Simulation summary

We ran r2SCAN on Nb12IrAl3 [Pmmm] and found that its total DOS at the Fermi energy calculated with SOC is 0.98 per eV per atom and its atomization energy per atom with SOC is 6.15 eV atom⁻¹. When Ag2Zn3SiAs4 [I-42m] is calculated with r2SCAN+rVV10, the V/N is 20 Å^3/atom. When V on Mg's site in Ca4MgSi2N6 [Fddd] is calculated with r2SCAN with HSE06 band edges, the zero-phonon line energy E_ZPL for capture of a hole by the defect with charge 0 is 1.91 eV, the E_rel (h⁺ capture at q = 0) is 0.99 eV, the average phonon energy ⟨ħω⟩ for hole trapping at a defect of charge 0 is 59 meV, the lower-bound Huang-Rhys factor for capture of a hole by the defect with charge 0 is 16.7, the classical barrier for nonradiative hole capture in charge state 0 is 0.21 eV and the free-to-bound emission peak (radiative hole capture, initial q = 0) is 0.92 eV. When Zn2Cr3O8 [P-1] is calculated with r2SCAN+U, the formation energy relative to the convex hull is 81 meV per atom and the density is 5.01 g/cm^3. We ran PBEsol+D3(BJ) on CsAgHgSe2 [I-4m2] and found that its harmonic mean of the directional hole effective masses is 0.252 m_e. Experimentally, SrSi (Cmcm) has a volume of 27.64 Å³/atom (diffraction). When CrB-type SrSi is calculated with PBEsol, the V/N is 27 Å^3/atom. When C8H20F6N4O6PRh2 [P-1] is calculated with r2SCAN+rVV10, the main component Vzz of the EFG tensor at Rh is -5.32 ×10²¹ V/m², the EFG asymmetry parameter η at the Rh site is 0.17, the main component Vzz of the EFG tensor at P is 1.53 ×10²¹ V/m² and the EFG asymmetry parameter η at the P site is 0.58. We ran r2SCAN on LaIr2SnSb [P4/nmm] and found that its DOS at the Fermi level is 0.49 per eV per atom. Experiment gives AgInSe2 (chalcopyrite, I-42d) a band gap of 1.2 eV (298 K). We ran HSE06 on CuAu-ordered AgInSe2 [P-4m2] and found that its calculated energy band gap is 0.7 eV. When F replacing O in CaGeO3 [P-1] (2i site, fractional coordinates 0.36, 0.88, 0.62, growth regime where this defect forms most readily) is calculated with r2SCAN with HSE06 band edges, the ΔEf(q = +1) with the Fermi energy at the VBM is -2.18 eV, the ΔEf(q = 0) with the Fermi energy at the VBM is 2.01 eV and the ΔEf(q = -1) with the Fermi energy at the VBM is 5.25 eV. When a (1 1 0)-oriented LaScGa2 surface [Fm-3m] (slab thickness = 5.0 Å) is calculated with PBEsol, the vacuum work function is 3.0 eV. When Sc3ZrCo3Pd4Sn4 [R3m] (double counting: fixed, bands: r2scan, kelvin: 600) is calculated with r2SCAN+DMFT at 600 K with a fixed double counting, paramagnetic, the energy gap from paramagnetic DMFT is 0.0 eV. We ran anisotropic Eliashberg theory in r2SCAN on Zr2CO [C2/c] and found that its anisotropic Eliashberg Tc (r2SCAN) is 2.9 K. Experiment gives TiOF2 (cubic, Pm-3m) a density of 3.09 g/cm³ (X-ray diffraction). We ran r2SCAN+rVV10 on TiOF2 [C2221] and found that its formation energy relative to the convex hull is 16 meV per atom, its cohesive energy Ec is 5.96 eV atom⁻¹ and its density is 3.50 g/cm^3. We ran r2SCAN on Hf2NiPdCu2In2 [P-4m2] and found that its DOS at the Fermi level is 0.36 per eV per atom. When a (3 3 1)-oriented ScCo2Al surface [Fm-3m] is calculated with r2SCAN, the vacuum work function is 3.9 eV. We ran PBEsol on Ti3Co [Immm] and found that its minimum optical phonon frequency ω_min at the Γ point (imaginary modes negative) is 146.2 cm⁻¹. When YPd4Zn8 [I4/mmm] is calculated with r2SCAN, the main component Vzz of the EFG tensor at Y is 5.44 ×10²¹ V/m², the EFG asymmetry parameter η at the Y site is 0.00, the main component Vzz of the EFG tensor at Pd is -6.39 ×10²¹ V/m², the EFG asymmetry parameter η at the Pd site is 0.34, the Pd NQCC (absolute value) is 102 MHz and the highest Pd NQR frequency is 29.9 MHz. When Ag3BiF6 [P21/c] is calculated with DD-RSH-CAM with spin-orbit coupling, the calculated energy band gap is 5.7 eV. We ran r2SCAN on Ba3HfZr2O9 [P-3m1] and found that its vibrational free energy at 50 K is 52 meV per atom, its vibrational free energy at 100 K is 49 meV per atom, its vibrational free energy at 200 K is 36 meV per atom, its vibrational free energy at 298 K is 13 meV per atom, its vibrational free energy at 600 K is -94 meV per atom and its vibrational free energy at 1000 K is -293 meV per atom. We ran r2SCAN with hybrid band edges on amorphous Al0.9Tm0.1O1.5 on GaN (remark: a learned potential made the glass; 4f levels left out) and found that its valence band offset (VBO, barrier for holes) is 1.324 eV. We ran r2SCAN+rVV10 on C10H8MnN6O4S2 [P-1] and found that its calculated min. direct gap is 1.08 eV. We ran HSE06 on YBr2F [Immm] and found that its calculated min. direct gap is 4.88 eV and its calculated Eg (with SOC) is 4.68 eV. When a (1 0 0)-oriented Y2MoCrSi2C surface [Cm] (outermost layer Y, subsurface C and, on the other side, outermost layer Si, subsurface Mo) is calculated with r2SCAN, the mean surface energy γ is 2.20 J/m² and the average tensile surface stress (τ11 + τ22)/2 is 1.2 N/m. When ScHf2Zn [I4/mmm] is calculated with r2SCAN, the formation energy from the elements is -0.1 eV atom⁻¹. We ran r2SCAN on CsRhS2 [R-3m] and found that its formation energy relative to the convex hull is 17 meV per atom, its cohesive energy Ec is 3.88 eV atom⁻¹ and its density is 5.55 g/cm^3. When Sc3AlGe2 [Immm] is calculated with r2SCAN, the V/N is 19 Å^3/atom. When Cs6Br5Cl [C2/m] is calculated with r2SCAN+rVV10 shifted to the HSE06 gap, the lowest photon energy with direct absorption coefficient α_dir ≥ 1 μm⁻¹ is 5.63 eV, the calculated absorption edge offset above Eg is 0.03 eV, the lowest photon energy with direct absorption coefficient α_dir ≥ 10 μm⁻¹ is 6.15 eV, the direct absorption coefficient at 589 nm is 0.00 per μm and the ideal PCE at 0.5 μm absorber thickness (direct transitions only) is 0.0 %. We ran PBEsol on CsZnIrCl6 [P312] and found that its formation energy from the elements is -1.1 eV atom⁻¹. When LiPdInF6 [P42nm] is calculated with r2SCAN, the total magnetic moment per atom is 0.0 μB per atom. We ran r2SCAN on CaYZn10 [Pmmm] and found that its unscreened intraband plasma energy is 5.26 eV, its smallest eigenvalue of the unscreened plasma frequency tensor is 4.39 eV, its energy of the lowest plasmon mode is 11.55 eV, its total solar absorptance of an opaque surface is 37 %, its T_vis of a 10 nm film is 19 % and its spectral width of the hyperbolic regime is 0.00 eV. We ran r2SCAN+rVV10 on SnN2F4 [P-1] and found that its C44 is 1.9 GPa, its C55 is 4.2 GPa, its C66 is 19.3 GPa, its C14 is 0.2 GPa, its C15 is -0.4 GPa and its C16 is -0.5 GPa.